Simulation summary

We ran MN12-SX on orthorhombic Zn$_{2}$HgMgTe$_{4}$ (space group Amm2, No. 38) (+1% biaxial strain parallel to (010)) and found that its calculated smallest direct gap is 1.278 eV. We ran HSE06+D3 on GeH3Cl (space group Cmc21) (at 3 GPa) and found that its calculated smallest direct gap is 6.072 eV. We ran TASK on hexagonal WTe$_{2}$ (space group P$\bar{6}$m2, No. 187) (ε$_{biax}$ = -1.5% in the (0001) plane, all other strains zero) and found that its calculated smallest direct gap is 1.346 eV. We ran sX-LDA on tetragonal Zn$_{4}$SSe$_{3}$ (space group I$\bar{4}$2m, No. 121) (+2% [001] uniaxial strain) and found that its calculated smallest direct gap is 2.392 eV. We ran DD-RSH-CAM on trigonal Zn$_{2}$SrF$_{6}$ (space group P$\bar{3}$1m, No. 162) (+2% [1$\bar{1}$00] uniaxial strain) and found that its calculated smallest direct gap is 11.88 eV. When rhombohedral SiGe$_{3}$ (space group R3m, No. 160) (+3% biaxial strain parallel to (0001)) is calculated with r2SCAN50, the calculated smallest direct gap is 2.374 eV, the elastic strain energy is 26.03 meV atom⁻¹ and the mean in-plane stress σ$_{∥}$ (positive = tensile) is 6.163 GPa. We ran RS-DDH on cubic ZrCd$_{6}$O$_{8}$ (space group Fm$\bar{3}$m, No. 225) and found that its calculated smallest direct gap is 1.888 eV. When orthorhombic CdZn$_{3}$Te$_{4}$ (space group Amm2, No. 38) is calculated with HISS+SOC, the calculated smallest direct gap is 2.102 eV. We ran HSE06 on monoclinic HgCd$_{2}$STe$_{2}$ (space group Cm, No. 8) and found that its calculated smallest direct gap is 0.884 eV. We ran TASK on triclinic C$_{10}$H$_{18}$Br$_{2}$N$_{4}$S$_{2}$Sn (space group P$\bar{1}$, No. 2) (under an applied pressure of 0.5 GPa) and found that its calculated smallest direct gap is 4.288 eV. We ran HSE12 on SnNb2O6 (space group C2/c) and found that its calculated smallest direct gap is 2.908 eV. When polar orthorhombic HfO$_{2}$ (space group Pca2$_{1}$, No. 29) (-1.5% [001] uniaxial strain) is calculated with GW (G₀W₀@r2SCAN), the calculated smallest direct gap is 6.524 eV. Experimentally, unstrained HfO2 (monoclinic, P21/c) has a smallest direct gap of 5.61 eV (powder, 300 K, diffuse reflectance).